Compound  Space group  System  expt.  Functional  Remark  Result
trigonal Mg₃Zn₃S₄Se₂  #156  P_S defect (site 3 of 4), 25% P  -  r²SCAN  -  computed widest band gap in the vicinity of the Fermi level 1.798 eV; computed energy gap between occupied and unoccupied states 0.000 eV
Cd3Zn3Se5Te  Cm  neutral Te-on-Se antisite (site 2 of 5), 36-atom cell  -  N12  -  computed widest band gap in the vicinity of the Fermi level 0.739 eV; computed energy gap between occupied and unoccupied states 0.739 eV
In2AlN3  P63mc  -  -  DSH  -  computed widest band gap in the vicinity of the Fermi level 1.812 eV; computed energy gap between occupied and unoccupied states 1.812 eV
rhombohedral calcium iridium oxide Ca₄IrO₆  #167  Ga_Ir defect, 1 in 4  -  B1WC  doubtful: the cells may be in different spin or electronic states, so their differences needn't come from the stated change  computed widest band gap in the vicinity of the Fermi level 2.968 eV
MgZnO2  P3m1  Al substituting for Zn (site 1 of 3), 11.1% Al  MgZnO2 (alloy, P63mc): band gap = 4.5 eV (film)  MS2  -  computed widest band gap in the vicinity of the Fermi level 1.553 eV; computed energy gap between occupied and unoccupied states 0.000 eV
monoclinic LaScGeO₅  #15  S_O defect (site 1 of 3), 5% S  -  GW (G0W0 from r²SCAN)  -  computed widest band gap in the vicinity of the Fermi level 4.835 eV; computed energy gap between occupied and unoccupied states 4.835 eV
Cu3PS4  Pmn21  -  -  mBEEF  -  computed widest band gap in the vicinity of the Fermi level 1.555 eV; computed energy gap between occupied and unoccupied states 1.555 eV
wurtzite-stannite Cu₂ZnGeS₄  #31  -  band gap = 2.1 eV (orthorhombic)  mTASK  -  computed widest band gap in the vicinity of the Fermi level 1.560 eV; computed energy gap between occupied and unoccupied states 1.560 eV
CdZn7SeTe7  P1  neutral Se interstitial, 32-atom cell  -  HSE  -  computed widest band gap in the vicinity of the Fermi level 1.490 eV; computed energy gap between occupied and unoccupied states 1.490 eV
tetragonal magnesium aluminum selenide MgAl₂Se₄  #121  -  -  DD-r²SCANH  -  computed widest band gap in the vicinity of the Fermi level 3.817 eV; computed energy gap between occupied and unoccupied states 3.817 eV
orthorhombic GaAl₂P₂Sb  #44  neutral Sb_Ga defect, 30-atom cell  -  OFR2  -  computed widest band gap in the vicinity of the Fermi level 0.396 eV; computed energy gap between occupied and unoccupied states 0.396 eV
cubic RaSrHfSnO₆  #216  Bi_Hf defect, 1 in 4  -  PBEsol0  -  computed widest band gap in the vicinity of the Fermi level 2.767 eV; computed energy gap between occupied and unoccupied states 1.231 eV; total spin moment ms of the cell 0.999 μ_B; largest atomic spin magnetic moment 0.240 μ_B
In2S3  R-3c  Te substituting for S, 1 in 24  undoped In2S3 (β, I41/amd): band gap = 2.0 eV  HSE  -  computed widest band gap in the vicinity of the Fermi level 1.147 eV; computed energy gap between occupied and unoccupied states 1.147 eV
monoclinic SnHfGe₂O₇  #5  -  -  vdW-DF3-opt2  -  computed widest band gap in the vicinity of the Fermi level 2.962 eV; computed energy gap between occupied and unoccupied states 2.962 eV
orthorhombic yttrium scandium nitride Y₃Sc₄N₇  #44  -  -  DD-PBE0  -  computed widest band gap in the vicinity of the Fermi level 0.640 eV; computed energy gap between occupied and unoccupied states 0.640 eV
rhombohedral rubidium potassium silver antimonide Rb₂KAg₃Sb₂  #166  neutral K_Ag defect, 32-atom cell  -  mTASK  -  computed widest band gap in the vicinity of the Fermi level 1.210 eV; computed energy gap between occupied and unoccupied states 1.210 eV
MgAl2O4 spinel  Fd-3m  Ti substituting for Mg, 1 in 8  -  DD-r²SCANH  -  computed widest band gap in the vicinity of the Fermi level 4.989 eV; computed energy gap between occupied and unoccupied states 4.200 eV; total spin moment ms of the cell 2 μ_B; largest atomic spin magnetic moment 1.470 μ_B
monoclinic Mo₄SSe₂Te₅  #8  -  -  rVV10  -  computed widest band gap in the vicinity of the Fermi level 0.598 eV; computed energy gap between occupied and unoccupied states 0.598 eV
tetragonal magnesium thallium tin sulfide MgTl₂SnS₄  #121  Sb_Sn defect, 1 in 4  -  HSE  -  computed widest band gap in the vicinity of the Fermi level 0.825 eV; computed energy gap between occupied and unoccupied states 0.422 eV; total spin moment ms of the cell 1 μ_B; largest atomic spin magnetic moment 0.156 μ_B
orthorhombic magnesium cadmium zinc oxide Mg₂CdZn₂O₅  #44  -  -  HSE  -  computed widest band gap in the vicinity of the Fermi level 2.599 eV; computed energy gap between occupied and unoccupied states 2.599 eV
monoclinic La₂SiO₅  #14  Hf_La defect (7-fold site), 1 in 8  La2SiO5 (P21/c): optical gap = 4.94 eV (undoped, indirect Tauc plot, diffuse reflectance)  r²SCAN0  -  computed widest band gap in the vicinity of the Fermi level 5.088 eV; computed energy gap between occupied and unoccupied states 2.084 eV; total spin moment ms of the cell 1 μ_B
NbBr2I2  Immm  S substituting for Br, 1 in 12  -  HSE06+D3(BJ)  -  computed widest band gap in the vicinity of the Fermi level 1.539 eV; computed energy gap between occupied and unoccupied states 1.539 eV; total spin moment ms of the cell 1 μ_B; largest atomic spin magnetic moment 0.651 μ_B
monoclinic yttrium scandium indium nitride YSc₅InN₇  #8  neutral Liᵢ defect, 28-atom cell  -  HSE  -  computed widest band gap in the vicinity of the Fermi level 1.621 eV; computed energy gap between occupied and unoccupied states 0.000 eV
In2Al4P3Sb3  P3m1  -  -  HSE  -  computed widest band gap in the vicinity of the Fermi level 0.420 eV; computed energy gap between occupied and unoccupied states 0.420 eV